DFT results

hexagonal MgLaZn in P-62m | DFT-HSE06 | DOS near EF (about ±0.2 eV): 0.755 states/eV per atom
orthorhombic PbSnBrCl3 in Cmcm | DFT-HSE06 | calculated band-gap energy: 3.03 eV
orthorhombic Lu3TaO7 in C222_1 | DFT-r2SCAN | pressure shift rate of the highest-frequency vibrational mode: 3.7 cm-1/GPa | mode gamma of the highest-energy phonon: 0.63 | lowest mode Grüneisen parameter γi, excluding modes below 50 cm-1: -2.5 | bulk modulus (K): 156 GPa
film of tetragonal InGaP2(100) [zincblende (110)] on tetragonal ZnSnAs2(110) | r2SCAN+rVV10 | ideal work of separation: 1.71 J/m2 | shortest cross-interface distance d_min: 2.35 Å | interfacial dipole shift: 0.20 eV
triclinic C15H13F2NO4 in P-1 | r2SCAN+rVV10 | C–H nearest-neighbor distance: 1.08 Å | C–O nearest-neighbor distance: 1.21 Å | C–N nearest-neighbor distance: 1.30 Å | C–C nearest-neighbor distance: 1.36 Å | C–F nearest-neighbor distance: 1.37 Å
rhombohedral AuBiS2 in R-3m, -1.5% biaxial strain parallel to (0001) | DFT-HSE06 | calculated band-gap energy: 1.41 eV
Sr3CdBr8 in C222 | r2SCAN+rVV10 | ΔE(VB1–VB2): 0.00 eV
PdTeO4 in P21/c | DFT-r2SCAN | Te–O nearest-neighbor distance: 1.88 Å | Pd–O nearest-neighbor distance: 2.15 Å
Ca2HfN2 in R-3m | r2SCAN+rVV10 | formation energy from the elements: -1.42 eV/atom
rhombohedral Y3Ag3HfSe8 in R-3m | DFT-HSE06 | calculated band-gap energy: 2.07 eV
Pb2ZrTiO6 in R3m | DFT-HSE06 | calculated smallest direct band-gap energy Eg,dir: 3.95 eV | calculated Eg^SOC: 3.69 eV | ρ_calc: 8.03 g/cm^3
cubic TiMn in Pm-3m | r2SCAN+SOC | orbital moment of Ti for c-axis magnetisation: -0.008 μ_B | orbital contribution to the Ti magnetic moment with spins oriented along the a axis: -0.008 μ_B
orthorhombic PbZnS2 in Pmn2_1 | optPBE-vdW | formation energy from the elements: -0.73 eV/atom
tetragonal Zr6TiNb in I4/mmm | DFT-r2SCAN (remark: metallic, and in good metals electrons carry most of the heat) | ratio of bulk to shear moduli (K/G): 4.11 | P-wave velocity VP: 4.23 km s⁻¹ | transverse sound velocity: 1.82 km s⁻¹ | average elastic wave velocity vm: 2.05 km s⁻¹ | characteristic Debye temperature Θ: 218 K | κL,min: 0.56 W/m-K
orthorhombic CaYO(BO3) in Pnma | DFT-r2SCAN | zz component of the Ca electric-field-gradient tensor in its principal axis system: -3.78 ×10²¹ V/m² | η of the EFG at Ca: 0.30 | magnitude of CQ(Ca): 3.73 MHz | highest Ca NQR frequency: 0.793 MHz | zz component of the Y electric-field-gradient tensor in its principal axis system: 9.88 ×10²¹ V/m² | η of the EFG at Y: 0.24
triclinic C10H8F3NO in P-1 | r2SCAN+rVV10 shifted to the HSE06 gap | direct optical absorption onset E_onset at 1 μm⁻¹: 4.21 eV | calculated energy difference ΔE (absorption onset minus band gap): 0.18 eV | direct optical absorption onset E_onset at 10 μm⁻¹: 4.27 eV | direct optical absorption coefficient α at λ = 589 nm: 0.00 per μm | photovoltaic efficiency limit of a 0.5 μm film from direct optical transitions: 0.0 %
ZrNi3/c-BN(001) Schottky junction | r2SCAN with HSE06 band edges (remark: this method failed its lab check) | n-type barrier height: 3.71 eV | p-type barrier height: 2.07 eV
tetragonal Y2Pd3PtGe4 in P-4m2 | DFT-r2SCAN | orbital-resolved DOS at EF for Y 4d (eV⁻¹ per Y atom): 0.72 | orbital-resolved DOS at EF for Pd 4d (eV⁻¹ per Pd atom): 0.28 | orbital-resolved DOS at EF for Pt 5d (eV⁻¹ per Pt atom): 0.55 | orbital-resolved DOS at EF for Ge 4s (eV⁻¹ per Ge atom): 0.059 | orbital-resolved DOS at EF for Ge 4p (eV⁻¹ per Ge atom): 0.40
rhombohedral CdMnCl4 in R-3m | r2SCAN+U+rVV10 | Curie temp.: 7.3 K | mean-field transition temperature TMF: 21 K | Curie–Weiss θ: 21 K | magnon bandwidth W: 3.4 meV
tetragonal Cs2TeBr4I2 in I4/mmm | DFT-PBEsol (remark: without LO-TO splitting) | highest optical phonon frequency at Γ: 188 cm^-1
orthorhombic VRh2 in Pnma | DFT-r2SCAN | elastic shear modulus: 75 GPa | modulus of elasticity: 205 GPa
tetragonal AlSb2O4Br in P4/mmm | MACE-MPA-0 (machine-learned potential) | softest optical mode frequency at q = 0 (negative if unstable): -117.4 cm^-1
monoclinic Gd4Si3S12 in P2_1/c | r2SCAN shifted to the HSE06 gap | direct optical absorption onset E_onset at 1 μm⁻¹: 3.47 eV | calculated energy difference ΔE (absorption onset minus band gap): 0.25 eV | direct optical absorption onset E_onset at 10 μm⁻¹: 4.11 eV | direct optical absorption coefficient α at λ = 589 nm: 0.00 per μm | photovoltaic efficiency limit of a 0.5 μm film from direct optical transitions: 1.4 %
monoclinic ThZr2O6 in C2/m, (10-1) face, against: GaN | DFT-r2SCAN | VBM depth below vacuum (semi-local functional): 6.95 eV | surface electron affinity χ from a semilocal functional: 1.89 eV
hexagonal LuAuSi in P-6m2 | HSE06+SOC | thermopower S (undoped, a direction, 300 K): 0 uV/K | thermopower S (undoped, a direction, 600 K): 0 uV/K | thermopower S (undoped, a direction, 900 K): -2 uV/K | thermoelectric power of the undoped crystal parallel to the c axis at 300 K: -39 uV/K | thermoelectric power of the undoped crystal parallel to the c axis at 600 K: -66 uV/K | thermoelectric power of the undoped crystal parallel to the c axis at 900 K: -84 uV/K
hexagonal Sc3Ru3SiAs2 in P-62m | DFT-r2SCAN | Bader partial charge averaged over Sc sites: 1.61 e | Bader partial charge averaged over Ru sites: -0.82 e | Bader partial charge averaged over Si sites: 0.26 e | Bader partial charge averaged over As sites: -1.31 e
tetragonal Hf12Re3Ir49 in I4/mmm | DFT-r2SCAN | formation energy from the elements: -0.68 eV/atom
tetragonal Cs2AsOF5 in I4mm | DFT-r2SCAN | ω_max: 887 cm^-1 | highest long-wavelength LO phonon frequency ωLO: 887 cm^-1 | average phonon frequency ⟨ω⟩: 271 cm^-1 | Debye temperature from the mean lattice vibrational frequency: 521 K | largest frequency gap in the phonon band structure: 276 cm^-1 | zero-point vibrational energy: 50.5 meV atom⁻¹
tetragonal ordered Ca4Sn0.5Ge0.5P in I4/mmm | DFT-PBEsol | softest optical mode frequency at q = 0 (negative if unstable): 76.64 cm^-1
RbKHgCl4 in P21/m | r2SCAN+rVV10 | E_hull: 42 meV atom⁻¹ | E_coh: 2.77 eV/atom | ρ_calc: 3.58 g/cm^3 | spin-orbit-corrected formation energy per atom: -1.666 eV/atom
tetragonal Ba2TiO4 (dibarium titanate) in I4/mmm | DFT-r2SCAN | formation energy from the elements: -3.27 eV/atom; vs lab value: Ba2TiO4 (P21/c): formation enthalpy = -2243 kJ/mol
cubic Mn4C in Pm-3m | DFT-r2SCAN (remark: doubtful) | incompressibility: 116 GPa